LaCo$_6$Zn$_6$ (space group Immm) was studied in r2SCAN, where its plasma frequency equals 3.65 eV, its rms Fermi velocity equals 4.38 ×10⁵ m/s, its resistivity times mean free path equals 19.6 ×10⁻¹⁶ Ω m², its lowest plasma frequency equals 2.83 eV, its highest plasma frequency equals 4.83 eV and its resistivity times mean free path along best axis equals 12.1 ×10⁻¹⁶ Ω m².
Au$_5$Ge (space group R32) was studied in PBEsol, where its bulk modulus equals 154 GPa.
In the lab, Mg2Ge (Fm-3m) shows a C11 of 117.9 GPa (sound velocities), a C12 of 23 GPa (single crystal, 298 K, adiabatic) and a C44 of 46.5 GPa. cubic Mg$_2$Ge was studied in r2SCAN, where its elastic constant (C11) equals 124 GPa, its elastic constant (C12) equals 21.5 GPa and its elastic constant (C44) equals 48.5 GPa.
Y2Sc2O (space group P4/mmm) (at 8 GPa) was studied in HSE06, where its calculated band gap equals 0.00 eV.
A vacancy–magnesium defect pair (V$_{\mathrm{Al}}$–Mg$_{\mathrm{Al}}$) in alpha-Al$_2$O$_3$ was studied in HSE06 (remark: Mg_Al–v_Al(0) can rearrange into a lower defect; Mg_Al–v_Al can rearrange into a lower defect; v_Al can rearrange into a lower defect), where its binding energy (positive if they attract) (between neutral defects) equals 1.06 eV.
Ag$_2$In$_2$SeS$_3$ (space group Pm) was studied in HSE06, where its energy of mixing from AgInS2 and AgInSe2 in the Pmn21 structure equals -0.889 meV/atom.
Cr3Si-type Mo$_3$Pt (temp. 600 K) was studied in r2SCAN (remark: metallic, and in good metals electrons carry most of the heat; by PBEsol + spin-orbit coupling, their part is 11 W/(m K) at 300 K; the lattice part leaves out scattering by electrons, so may be too high), where its lattice thermal conductivity equals 5.4 W/(m K), its isotopically pure lattice thermal conductivity equals 5.6 W/(m K), its lattice thermal conductivity in 100 nm grains equals 4.4 W/(m K), its lattice thermal diffusivity equals 2.1 mm²/s, its isochoric heat capacity equals 2.64 MJ/(m³ K) and its heat capacity weighted anharmonic linewidth percent of frequency equals 1.7.
Free carriers (electrons) in CuBO$_2$ (space group I$\bar{4}$2d) was studied in r2SCAN + SOC (remark: The undoped crystal's own electrons and holes change the coefficient by 10 μV/K or more up to 10¹⁸ per cm³ at 900 K, and the second set's often at heavier doping and lower temperature too. Those values hang on the gap, and on giving electrons and holes the same relaxation time. r2SCAN usually makes a gap too narrow. HSE06 gives these bands a gap of 2.85 eV), where its Seebeck coefficient at 900 K (doping 1e+18 per cm³) equals -525 μV/K, its Seebeck coefficient at 900 K (doping 1e+19 per cm³) equals -359 μV/K and its Seebeck coefficient at 900 K (doping 1e+20 per cm³) equals -174 μV/K.
Cu$_2$Ni$_3$Sn$_2$ (space group R$\bar{3}$m) was studied in PBEsol, where its formation energy equals -0.09 eV/atom.
Within r2SCAN+rVV10 shifted to the HSE06 gap, MnAt2 (space group P-3m1) is found to have a refractive index at long wavelengths of 2.35, an electronic permittivity of 5.53, a refractive index at 589 nm of 2.48, a birefringence at long wavelengths of 0.071, a birefringence at 589 nm of 0.094 and a Abbe number of 13.
Within r2SCAN, NiPd$_2$Zn$_5$ (space group I4/mmm) is found to have a width of hyperbolic range of 0.00 eV and a mean interband ε2 from 800 to 2500 nm of 21.
epitaxial SrHfO3 on Ge(001), with 0 added O atoms was studied in r2SCAN with dielectric-dependent hybrid r2SCAN band edges (remark: this method failed its lab check), where its hole barrier equals 3.82 eV and its photoemission threshold equals 3.16 eV.